Calculated properties

Y2MnSbO7 in No. 74
functional: HSE06 hybrid DFT
computed bandgap: 1.79 eV

NaMgAsO4 in No. 82
functional: HISS
computed bandgap: 6.88 eV

GeAs in R-3m
functional: r2SCAN meta-GGA
computed bandgap: 0.00 eV
experiment: GeAs (monoclinic layered, C2/m): band gap 0.8 eV (single crystal, 77 K, scanning tunnelling spectroscopy)

Mg2Au5Ge in No. 65
functional: r2SCAN meta-GGA
computed bandgap: 0.00 eV

TiOF2 in No. 123
functional: HSE06 hybrid DFT
computed bandgap: 3.82 eV
experiment: TiOF2 (cubic, Pm-3m): band gap 2.97 eV (powder, UV-Vis diffuse reflectance)

BaCuSO in Pmmm
functional: HSE03+SOC
computed bandgap: 0.00 eV

Pt4Co3NiGa4 in No. 2
functional: HSE06 hybrid DFT
computed bandgap: 0.00 eV

CsAlCr2O8 in No. 12
functional: r2SCAN meta-GGA
computed bandgap: 2.65 eV

Ca5As7P in Cm
functional: r2SCAN meta-GGA
computed bandgap: 1.07 eV

VPt2Ni2 in No. 12
functional: PBEsol+DMFT
computed bandgap: 0.00 eV

CePO4 in P21/c
functional: rVV10
computed bandgap: 0.35 eV

Ag2ZnCl4 in I-4
functional: PBEsol+D3(BJ)
computed bandgap: 2.09 eV

rhombohedral B4C, structure from r2SCAN relaxation
functional: r2SCANh
computed bandgap: 2.42 eV
experiment: band gap 2.0 eV (icosahedral)

SrCu2Zn in No. 59
functional: r2SCAN meta-GGA
computed bandgap: 0.00 eV

Nb4Co3Rh in No. 42
functional: r2SCAN meta-GGA
computed bandgap: 0.00 eV

Ti2Te3 in No. 167
functional: r2SCAN+rVV10
computed bandgap: 0.00 eV

AuRhO2 in R-3m, +1.8% shear strain between [1-100] and [0001]
functional: mBJ
computed bandgap: 1.12 eV

MnAl2Sb2Te in P3m1
functional: HSE06 hybrid DFT
computed bandgap: 1.86 eV

InGa3Al4N2P6 in No. 8
functional: r2SCAN meta-GGA
computed bandgap: 0.00 eV

ZnCrF6 in No. 148
functional: r2SCAN+U
computed bandgap: 1.01 eV

Li4PbPtO6 in No. 5
functional: HSE06 hybrid DFT
computed bandgap: 3.12 eV

Ca2HgF6 in No. 71, +1.2% isotropic strain within the (001) plane
functional: GLLB-SC
computed bandgap: 6.03 eV

ScInN2 in R-3m, at 5 GPa
functional: HSE06 hybrid DFT
computed bandgap: 3.08 eV

AlGaS2Se in No. 8
functional: DD-RSH-CAM
computed bandgap: 2.59 eV